r2SCAN gives BaIrSi (P213, #198) a bulk modulus B_0 of 84 GPa.

r2SCAN+rVV10 gives cesium monouranate (I4/mmm, #139) a bulk modulus B_0 of 56 GPa.

r2SCAN gives B2 PdCu (Pm-3m, #221) a bulk modulus B_0 of 173 GPa.

r2SCAN gives TaWCo6 (P-6m2) a bulk modulus B_0 of 292 GPa.

PET-OMAD-S (machine-learned potential) predicts that TiB (Pnma) has a bulk modulus B_0 of 186 GPa.

PBEsol predicts that titanium(II) sulfide (P4/nmm, #129) has a bulk modulus B_0 of 102 GPa.

PBEsol gives zinc blende boron phosphide (F-43m, #216) ([111] axis strained uniaxially by -2%) a bulk modulus B_0 of 180 GPa. In the lab, unstrained BP (F-43m) shows a bulk modulus of 172 GPa.

r2SCAN gives YbZnSi (P63/mmc) a bulk modulus B_0 of 63 GPa.